Calculated properties

Calculations on PtC10N2H10Cl4 (C2/m, #12) with r²SCAN+rVV10 yield a hole effective mass mh* at 4° from [001] of 6.2 mₑ.
Calculations on BeHgMnTe3 (Imm2, #44) with GAM (remark: not the ground state) yield a lowest zone-center optical phonon frequency (negative if imaginary) of 29.21 cm⁻¹.
With DFT-r2SCAN, we obtain for BaCuIrO5 (P-1, #2) a magnetic moment of 0.05 μ_B/atom.
With DFT-r2SCAN, we obtain for alpha-KHF2 (I4/mcm) (remark: without LO-TO splitting) a highest optical phonon frequency at Γ of 1369 cm⁻¹. In the lab, KHF2 (I4/mcm) shows a highest zone-centre phonon of 1450 cm⁻¹ (infrared absorption between 90 and 293 K).
With DFT-r2SCAN, we obtain for Pd12Pt6Sn (R-3, #148) a shortest Pd–Pt bond length of 2.74 Å and a shortest Pd–Sn bond length of 2.78 Å.
With DFT-HSE06, we obtain for Ca3V2O8 (calcium orthovanadate) (C2/c, #15) (temperature: 300) a BTE-predicted c-direction phonon thermal conductivity κph at 300 K in HSE06 of 1.93 W/(m K). In the lab, Ca3V2O8 (R3c) shows a thermal conductivity of 0.014 W/(cm K) (single crystal).
Calculations on BaAgSeF (P4/nmm, #129) with PBEsol, with HSE06's band energies yield an acoustic phonon contribution to electron resistivity (to the nearest 5%) of 0.00 %, an electron momentum relaxation time of 13 fs, an electron mobility along the highest-mobility axis (full matrix elements) of 70 cm²/Vs, a thermopower magnitude at an electron density of 10¹⁸ cm⁻³ from the same model of 330 μV/K, a DOS effective mass m*d of electrons with HSE06 band energies of 0.33 mₑ and an ab-plane electron mobility μe for tetragonal, trigonal or hexagonal symmetry of 70 cm²/Vs.
Calculations on Ca3Ag2Al (P4/mmm, #123) with DFT-r2SCAN yield a real permittivity ε′ at 633 nm of -5.9 and an imaginary part of the relative permittivity at 633 nm of 7.9.